Compound, Space group, Case, expt., Method, Remark, Highest optical phonon frequency at Γ [cm^-1]
silver(I) dicyanamide, Pnma, -, -, r2SCAN+rVV10, has imaginary modes; without LO-TO splitting, 2347
TiScNO₂, I2₁2₁2₁, -, -, MACE-MPA-0 (machine-learned potential), without LO-TO splitting, 789
pyrochlore scandium pyrosilicate, -, -, -, r2SCAN meta-GGA, without LO-TO splitting, 880
Gd₂CaO₄, Cmcm, -, -, r2SCAN meta-GGA, has imaginary modes; without LO-TO splitting, 580
C₇H₁₃Cl₂N, P2₁2₁2₁, -, -, rVV10, without LO-TO splitting, 3051
L10 NiPt, P4/mmm, -, -, DFT-LDA, doubtful; without LO-TO splitting, 266
ordered Ba₀.₅Sr₀.₅In, P4/mmm, -, -, PET-MAD-S 1.6 (machine-learned potential), without LO-TO splitting, 118
Y₃SbTe₆, C2/m, -, -, r2SCAN+rVV10, without LO-TO splitting, 187
aluminum orthotantalate, Cmmm, -, -, MACE-MPA-0 (machine-learned potential), without LO-TO splitting, 800
BaSbH, P1, -, -, SevenNet-0 (machine-learned potential), without LO-TO splitting, 3031
Zr₂TiN, Immm, -, -, MACE-MPA-0 (machine-learned potential), without LO-TO splitting, 513
boron monophosphide, P-6m2, uniaxially strained by -1% along [1-100], "unstrained BP (zinc blende, F-43m): highest zone-centre phonon 794 cm⁻¹ (300 K, Raman scattering)", DFT-LDA, without LO-TO splitting, 1007
zinc monoxide, I4/m, -, "ZnO (P63mc): highest zone-centre phonon 552 cm⁻¹ (the silent B1 mode, at 10 K, by inelastic neutron scattering, on a single crystal)", DFT (PBEsol), without LO-TO splitting, 635
Ga₇P₄As₃, R3m, -, -, DFT (PBEsol), without LO-TO splitting, 374
ZnAlSbTe, R3m, -2% uniaxial strain along [1-100], -, r2SCAN meta-GGA, without LO-TO splitting, 326
MgCaGe, F-43m, -, -, DFT (PBEsol), without LO-TO splitting, 226
ordered PtGe₀.₅Sn₀.₅, Pmmn, -, -, DFT (PBEsol), without LO-TO splitting, 221
CrCaOTe₂, C2/m, -, -, r2SCAN meta-GGA, has imaginary modes; without LO-TO splitting, 513
InScCs₂Te₄, C2, -, -, r2SCAN meta-GGA, without LO-TO splitting, 264
sodium plumbite, Pbcn, -, -, r2SCAN meta-GGA, without LO-TO splitting, 536
Cu₅Ni₂Ru, C2/m, -, -, MACE-MPA-0 (machine-learned potential), without LO-TO splitting, 244
SnDy₂S₅, Pbam, -, -, r2SCAN meta-GGA, without LO-TO splitting, 349
covellite cupric sulfide, -, -, "CuS (hexagonal covellite, P63/mmc): highest zone-centre phonon 474.6 cm⁻¹ (powder, nanostructure, Raman spectroscopy)", r2SCAN meta-GGA, has imaginary modes; without LO-TO splitting, 451
Hg7Cu, I4/mmm, -, -, r2SCAN meta-GGA, doubtful: it relaxed to a cell whose proportions differ from the given one's by over 8%; without LO-TO splitting, 88
TiTa₂V₃C₆, P4mm, -, -, SevenNet-0 (machine-learned potential), without LO-TO splitting, 641
copper monoxide, P4₂/mmc, -, "CuO (monoclinic tenorite, C2/c): highest zone-centre phonon 633.5 cm⁻¹ (powder, in situ Raman)", r2SCAN meta-GGA, without LO-TO splitting, 537
lanarkite (dilead oxide sulfate), -, -, -, r2SCAN meta-GGA, without LO-TO splitting, 1091
L12 titanium trialuminide, -, -, -, DFT-LDA, without LO-TO splitting, 358
omega-Nb, P6/mmm, -, -, HSE06 hybrid DFT, without LO-TO splitting, 203
Zn₆HfMg, P4/mmm, -, -, PET-OMat-S (machine-learned potential), without LO-TO splitting, 245
AuBa₂P, Fm-3m, -, -, r2SCAN+rVV10, without LO-TO splitting, 148
C₄H₅LiO₂, C2/c, -, -, r2SCAN+rVV10, without LO-TO splitting, 3158